First-principles data

formula	symmetry	case	theory	result	experiment
CaIrSi3	I4mm, tetragonal	-	DFT (PBEsol)	mass density 6.150 g/cm^3; mean nearest-neighbour distance 2.494 angstrom; cell length a 4.168 angstrom; c-axis length 9.842 angstrom; mean bond length between the Ca site and its 17 nearest neighbours 3.219 angstrom	a = 4.196 Å (298 K, powder X-ray diffraction)
CsCdBr3	Imma	-	r²SCAN+rVV10	mass density 4.86 g/cm^3; energy relative to the most stable decomposition products 18 meV atom⁻¹; cohesion energy 2.79 eV per atom	CsCdBr3 (hexagonal, P63/mmc): density = 4.77 g/cm³
LuCo3Ge2	P6/mmm, hexagonal	-	r2SCAN meta-GGA	mass density 9.86 g/cm^3; energy relative to the most stable decomposition products 82 meV atom⁻¹; cohesion energy 4.71 eV per atom; density of states at the Fermi level 0.39 per eV per atom	-
K35F39	P2/m, monoclinic	ISPIN = 1	r²SCAN+rVV10	mass density 2.43 g/cm^3; cohesion energy 3.70 eV per atom	-